Computed values

| formula | symmetry | system | expt. | functional | result |
|---|---|---|---|---|---|
| MoB2 | P6_3/mmc, #194 | - | MoB2 (phase not stated): Young's modulus 569 GPa | GGA-PBEsol | density of states within about 0.2 eV of the Fermi level 0.210 states/eV per atom; shear modulus (Hill average) 229.2 GPa; Young's modulus (Hill average) 547.7 GPa; elastic constant C11 525.6 GPa; elastic constant C12 198.9 GPa; elastic constant C13 96.82 GPa |
| wurtzite CdS | P6_3mc, #186 | biaxial ε_∥ = +0.5%, (0001) plane | unstrained CdS (P63mc): volume 25.12 Å³/atom (diffraction) | MS2 | volume 26 Å³/atom |
| SrCa2MgPb2 | Pmn21 | - | - | HSEsol | computed gap between filled and empty levels 0.062 eV |
| (Ca, O) defect pair in the Al5Ga14In17N36 layer (d = 10 nm) | - | - | - | VASP (PBE+U) | level above the valence edge 0.1573 eV; log10 of the SRH lifetime -4.81 s |